{"formula": "CaMgAgY", "sg": "F-43m", "case": "+2.4% uniaxial strain along [110]", "xc": "PBEsol", "remark": "without LO-TO splitting", "highest phonon wavenumber at q = 0 (without LO–TO splitting) [cm^-1]": 231}
{"formula": "Magnéli phase Ti7O13", "xc": "r²SCAN+U", "remark": "without LO-TO splitting", "highest phonon wavenumber at q = 0 (without LO–TO splitting) [cm^-1]": 809}
{"formula": "W2GaC", "sg": "P63/mmc", "case": "at 1.5 GPa", "xc": "HSE12", "remark": "without LO-TO splitting", "highest phonon wavenumber at q = 0 (without LO–TO splitting) [cm^-1]": 668}
{"formula": "silver indium telluride", "sg": "P-4m2", "xc": "r2SCAN", "remark": "without LO-TO splitting", "highest phonon wavenumber at q = 0 (without LO–TO splitting) [cm^-1]": 173, "lab value": "AgInTe2 (I-42d): highest zone-centre phonon = 168 cm⁻¹ (far-infrared reflectivity)"}